We ran HSE on LaPt3Zn2 [P6/mmm] and found that its lowest zone-center optical phonon frequency (negative if imaginary) is -32.48 1/cm.
We ran r2SCAN+U on F12Mo3Rb2Tl [C2/m] and found that its E above hull is 16 meV/atom, its mass per unit volume is 4.36 g cm⁻³ and its spin-orbit-corrected formation energy per atom is -2.761 eV atom⁻¹.
We ran r²SCAN on LaPt2Cu3 [Cmmm] and found that its unscreened free-carrier plasma energy ħω_p is 4.49 eV, its minimum Drude plasma frequency over polarization directions is 3.42 eV, its lowest plasmon frequency is 23.15 eV, its quasi-static Q_LSPR (−ε1/ε2) at 633 nm is 0.16, its solar absorptivity of the opaque material is 39 % and its visible transmittance T_vis at a film thickness of 10 nm is 21 %.
When K2LaTlI6 [R3] (on the lattice of K2YTlI6) is calculated with GGA-PBEsol (remark: without LO-TO splitting), the highest Γ-point phonon frequency is 134 1/cm.
When O4V2Zn [I41/a] is calculated with r2SCAN+U, the E above hull is 0.0 meV/atom and the mass per unit volume is 5.16 g cm⁻³. Measurements on O4V2Zn (Fd-3m) find a density of 5100 kg/m³.
When GaIr3Zn2 [Cmmm] is calculated with r²SCAN, the atomic volume is 14 Å³ per atom.
When the junction between AlAs1−xSbx (x = 0.875) and In0.5625Ga0.4375As0.5Sb0.5, coherently strained to (001)-oriented GaSb is calculated with HSE06 + SOC, the Ec(second layer) - Ec(first layer) is -0.980 eV, the Ev(first layer) - Ev(second layer) is -0.235 eV, the calculated energy gap of the first layer is 1.508 eV and the calculated energy gap of the second layer is 0.293 eV.
We ran r2SCAN+rVV10 on CdCsGdTe3 [Cmcm] and found that its specific heat cv at 298 K is 0.187 kJ/(kg K).
When monazite-type lanthanum chromate(V) is calculated with r2SCAN+U, the mean Bader charge on lanthanum atoms is 2.27 e, the mean Bader charge on chromium atoms is 2.09 e and the mean Bader charge on oxygen atoms is -1.09 e.
We ran r2SCAN0 on hexagonal rhenium diboride and found that its isotropic shear modulus is 311 GPa, its isotropic Young's modulus is 733 GPa, its aggregate Poisson's ratio is 0.179, its single-crystal elastic constant C11 is 720 GPa, its single-crystal elastic constant C12 is 187 GPa and its single-crystal elastic constant C13 is 126 GPa. As measured, ReB2 (P63/mmc) has a shear modulus of 273 GPa (hexagonal ReB2 type, 295 K, resonant ultrasound spectroscopy), a Young's modulus of 661 GPa (hexagonal ReB2 type, 295 K, resonant ultrasound spectroscopy), a Poisson's ratio of 0.21 (hexagonal ReB2 type, 295 K, resonant ultrasound spectroscopy), a C11 of 674 GPa (hexagonal ReB2 type, 295 K, resonant ultrasound spectroscopy), a C12 of 192 GPa (hexagonal ReB2 type, 295 K, resonant ultrasound spectroscopy) and a C13 of 185 GPa (295 K, resonant ultrasound spectroscopy).
When Ca2Fe2Co3C4 [Fmmm] is calculated with r²SCAN, the magnetic polarization J is 0.078 T and the Fermi-level spin polarization is 24 %.
We ran GGA-PBEsol on AgB6BiHf4 [P3m1] and found that its ΔHf is -0.8 eV atom⁻¹.
When Y3Co8Zn [R3m] is calculated with r²SCAN, the magnetic moment is 0.8 Bohr magnetons per atom.
When KRb2SbSe4 [I-42m] is calculated with r2SCAN+rVV10, the E above hull is 8 meV/atom, the cohesive energy (E_coh) is 3.05 eV atom⁻¹, the mass per unit volume is 4.01 g cm⁻³ and the spin-orbit-corrected formation energy per atom is -1.021 eV atom⁻¹.
When Cl8NW2 [P-1] is calculated with r2SCAN+U+rVV10, the W atomic magnetic moment μ(W) is 0.26 μ_B and the N atomic magnetic moment μ(N) is -0.23 μ_B.
When AsF6Hg2 [C2/m] is calculated with r2SCAN+rVV10, the single-crystal elastic constant C44 is 12.5 GPa, the single-crystal elastic constant C55 is 1.7 GPa, the single-crystal elastic constant C66 is 4.5 GPa, the single-crystal elastic constant C15 is 2.8 GPa, the single-crystal elastic constant C25 is 0.6 GPa and the single-crystal elastic constant C35 is 0.7 GPa.
When Ag2BaF6Zn [P21/c] is calculated with r²SCAN, the me*[010] is 0.48 m_0, the conduction-band effective mass at 13° from the a axis is 0.50 m_0 and the me* at 13° from the ab-plane normal is 0.52 m_0.
We ran r²SCAN on Ba5Ag2In [I4/mcm] and found that its interstitial electron count per f.u. is 0.06.
We ran PET-OMAD-S (machine-learned potential) on Pb7S3Se4 [R3m] and found that its lowest zone-center optical phonon frequency (negative if imaginary) is 24.17 1/cm.
When Co4RhZr [F-43m] is calculated with MACE-MPA-0 (machine-learned potential), the lowest zone-center optical phonon frequency (negative if imaginary) is 95.03 1/cm.
When B6BaLi3NaO12(01-12) [R-3] (terminated by O over B) is calculated with r²SCAN, the energy of filled surface states above the top of the valence band is 0.92 eV, the bulk CBM minus lowest unoccupied surface-state energy is 0.76 eV and the direction-averaged surface stress (tensile positive) is -0.1 N/m.
When ordered AlSb0.75As0.25(210) [P-43m] (terminated by Al over 2 Sb, from the bulk band edges) is calculated with r2SCAN+rVV10, the CBM depth below vacuum is 3.8 eV.
When Ag3Br2Cl6In [C2/m] is calculated with r2SCAN+rVV10, the nearest-neighbour In–Cl distance is 2.45 angstrom, the nearest-neighbour Ag–Cl distance is 2.53 angstrom and the nearest-neighbour Ag–Br distance is 2.65 angstrom.
When Fe3Pt [Pm-3n] is calculated with r²SCAN, the Fe atomic magnetic moment μ(Fe) is 3.05 μ_B and the Pt atomic magnetic moment μ(Pt) is 0.51 μ_B. In the lab, Fe3Pt (Cu3Au type, Pm-3m) shows an ordered moment of 2.7 μB (for Fe, 4.2 K, atomically ordered) and an ordered moment of 0.5 μB (for Pt, 4.2 K, atomically ordered).